Formula, Symmetry, Case, measured, Theory, Result
TiRhCu, I4mm, -, -, r²SCAN, lattice constant a 3.159 Å; lattice constant c 8.268 Å; density 8.627 g/cm³; mean distance to the nearest neighbour 2.603 Å; shortest distance between two atoms 2.590 Å
Ba₂ZnV₂O₈, P2₁/c, -, -, AM05, lattice constant a 7.951 Å; lattice constant b 16.134 Å; lattice constant c 6.148 Å; cell angle β 90.34 degrees
Nb₅WMn₄, P4/mmm, -, -, r²SCAN, lattice constant a 3.090 Å; lattice constant c 15.50 Å; density 9.743 g/cm³; mean distance to the nearest neighbour 2.669 Å; shortest distance between two atoms 2.654 Å
NiZn₂Cu₅, Pmmm, -, -, r²SCAN, lattice constant a 2.563 Å; lattice constant b 5.073 Å; lattice constant c 7.253 Å; density 8.931 g/cm³; mean distance to the nearest neighbour 2.525 Å
Pd2CuSn4, R-3m, -1.6% biaxial strain in the (10-10) plane, -, r²SCAN, lattice constant a 4.351 Å; lattice constant c 26.78 Å; density 8.682 g/cm³; mean distance to the nearest neighbour 2.654 Å; shortest distance from Cu to its first shell of neighbours 2.559 Å; longest distance from Cu to its first shell of neighbours 2.788 Å
TiRhCu₄, F4̄3m, "Hf_Ti, site fraction 1/4", -, r²SCAN, lattice constant a 6.720 Å; mean distance from the doped site to its 16 nearest neighbours 2.836 Å; change in volume per atom 1.224 %
defect chalcopyrite ZnGa₂S₄, I4̄, -, "a = 5.274, c = 10.44 Å (defect chalcopyrite, 298 K, structure uncertain)", revTPSS, lattice constant a 5.316 Å; lattice constant c 10.406 Å
Mg₂GaSi, Amm2, -, -, r²SCAN, lattice constant a 3.915 Å; lattice constant b 4.108 Å; lattice constant c 9.535 Å; density 3.170 g/cm³; mean distance to the nearest neighbour 2.582 Å; shortest distance from Ga to its first shell of neighbours 2.465 Å
Mg₂PtAg₃O₆, C2/m, -, -, r²SCAN, lattice constant a 5.306 Å; lattice constant b 9.192 Å; lattice constant c 6.399 Å; density 7.346 g/cm³; mean distance to the nearest neighbour 2.024 Å; β of the conventional cell 106.1 °
CI₂Se₄, Pna2₁, pressure: 4 GPa, -, HSE06+D3, lattice constant a 21.10 Å; lattice constant b 3.959 Å; lattice constant c 8.430 Å; density 5.487 g/cm³; mean distance to the nearest neighbour 2.162 Å; shortest distance from I to its first shell of neighbours 2.636 Å
Cs₁₆SeCl₁₁Br₄, C2/m, -, -, HSE, lattice constant a 17.39 Å; lattice constant b 20.27 Å; lattice constant c 10.08 Å
Sc₃VRu₄, P4/mmm, "Nb_Sc (14-fold site), site fraction 1/12", -, r²SCAN, lattice constant a 3.124 Å; lattice constant c 12.69 Å; mean distance from the doped site to its 14 nearest neighbours 2.896 Å; change in volume per atom -0.087 %
1T-HfSe₂, -, -2.4% strain applied along the [112̄0] axis, "unstrained HfSe2 (C6, P-3m1): a = 3.733, c = 6.146 Å; unstrained HfSe2 (P-3m1): density 7.46 g/cm³", r2SCAN+D3(BJ), lattice constant a 3.735 Å; lattice constant c 6.224 Å; density 7.542 g/cm³; mean distance to the nearest neighbour 2.648 Å; shortest distance from Se to its first shell of neighbours 2.648 Å; longest distance from Se to its first shell of neighbours 2.668 Å
Mo5Cr3N8, P3m1, "S substituting for N (site 7 of 8), 12.5% S", -, r²SCAN, lattice constant a 2.829 Å; lattice constant c 22.55 Å; mean distance from the doped site to its 6 nearest neighbours 2.405 Å; change in volume per atom 5.184 %
S, Cmcm, -, "S (octahedral (orthorhombic), Fddd): density 2.07 g/cm³ (273 K)", HSE06+D3, lattice constant a 9.840 Å; lattice constant b 5.453 Å; lattice constant c 3.845 Å; density 2.064 g/cm³; mean distance to the nearest neighbour 1.862 Å; shortest distance from S to its first shell of neighbours 1.862 Å
Ba₂Sr₂P₂O, I4/mmm, +2% (001) biaxial strain, -, HSE, lattice constant a 4.961 Å; lattice constant c 16.60 Å; density 4.290 g/cm³; mean distance to the nearest neighbour 2.817 Å; shortest distance from Sr to its first shell of neighbours 2.481 Å; longest distance from Sr to its first shell of neighbours 2.481 Å
PtNi₃Si₄, P2₁/m, "Sb_Si (next to 6 Ni and 2 Si), site fraction 1/16", -, r²SCAN, lattice constant a 5.270 Å; lattice constant b 3.440 Å; lattice constant c 11.52 Å; mean distance from the doped site to its 8 nearest neighbours 2.589 Å; change in volume per atom 2.650 %
ZrTiZnGa, I4̄m2, -2.4% (001) biaxial strain, -, r²SCAN, lattice constant a 4.078 Å; lattice constant c 7.985 Å; density 6.856 g/cm³; mean distance to the nearest neighbour 2.854 Å; shortest distance from Ga to its first shell of neighbours 2.854 Å; longest distance from Ga to its first shell of neighbours 2.884 Å
BaTiSi3O9, P-6c2, -, "a = 6.643, c = 9.757 Å (benitoite)", SCAN, lattice constant a 6.635 Å; lattice constant c 9.778 Å
A15 Ti₃Pt, -, "Ag_Ti, site fraction 1/24", -, r²SCAN, lattice constant a 5.024 Å; mean distance from the doped site to its 14 nearest neighbours 2.938 Å; change in volume per atom 0.112 %
ZrIr₆Al, P4/mmm, +2% strain applied along the [001] axis, -, r²SCAN, lattice constant a 3.890 Å; lattice constant c 7.852 Å; density 17.77 g/cm³; mean distance to the nearest neighbour 2.719 Å; shortest distance from Ir to its first shell of neighbours 2.709 Å; longest distance from Ir to its first shell of neighbours 2.819 Å
Ga₂Sn₂S₅, Pna2₁, -, "a = 12.41, b = 6.22, c = 10.88 Å (diffraction, on the paper's own axes)", r2SCAN+D4, lattice constant a 12.494 Å; lattice constant b 6.271 Å; lattice constant c 10.989 Å
Fe3In2B2, Cmmm, spins ferromagnetic, -, GGA-PBEsol, lattice constant a 2.920 Å; lattice constant b 19.68 Å; lattice constant c 2.855 Å; density 8.479 g/cm³; mean distance to the nearest neighbour 2.231 Å
rock-salt YN, Fm-3m, -, a = 4.894 Å (powder), vdW-DF3-opt2, lattice constant a 4.878 Å
CrNbCN, P4/mmm, +2.4% biaxial strain in the (001) plane, -, GGA-PBEsol, lattice constant a 3.149 Å; lattice constant c 4.157 Å; density 6.883 g/cm³; mean distance to the nearest neighbour 2.079 Å; shortest distance from C to its first shell of neighbours 2.079 Å; longest distance from C to its first shell of neighbours 2.227 Å
Rb(H₂SeO₃)(HSeO₃), P2₁2₁2₁, -, "a = 5.919, b = 6.252, c = 17.951 Å (diffraction, on the paper's own axes)", LAK, lattice constant a 5.907 Å; lattice constant b 6.279 Å; lattice constant c 17.751 Å
Zr₂Si, I4/mcm, +0.75% strain applied along the [001] axis, "unstrained Zr2Si (C16, I4/mcm): density 6 g/cm³; unstrained Zr2Si (CuAl2 type (C16), I4/mcm): a = 6.612, c = 5.294 Å (X-ray diffraction)", r²SCAN, lattice constant a 6.621 Å; lattice constant c 5.331 Å; density 5.984 g/cm³; mean distance to the nearest neighbour 2.775 Å; shortest distance from Si to its first shell of neighbours 2.666 Å; longest distance from Si to its first shell of neighbours 2.829 Å
α-Cd₃P₂, -, -, "a = 8.754, c = 12.267 Å (D5_9)", r2SCAN+D4, lattice constant a 8.751 Å; lattice constant c 12.283 Å
Rb₄PbBr₆, R3̄c, "Ga_Pb, site fraction 1/4", -, HSE, lattice constant a 13.46 Å; lattice constant c 16.62 Å; mean distance from the doped site to its 6 nearest neighbours 2.805 Å; change in volume per atom -1.407 %
FeB-type TiSi, -, -, "a = 6.55, b = 3.64, c = 4.99 Å (published cell of synthetic TiSi, on the paper's own axes)", optB88-vdW, lattice constant a 6.562 Å; lattice constant b 3.642 Å; lattice constant c 5.008 Å
CuAu-ordered CuInS2, P-4m2, "Zn substituting for In, 25% Zn", -, r²SCAN, lattice constant a 3.873 Å; lattice constant c 5.470 Å; mean distance from the doped site to its 4 nearest neighbours 2.354 Å; change in volume per atom -3.314 %
zinc-blende InN, -, "Rh_In, site fraction 1/16", -, GGA-PBEsol, lattice constant a 4.975 Å; mean distance from the doped site to its 4 nearest neighbours 1.975 Å; change in volume per atom -0.678 %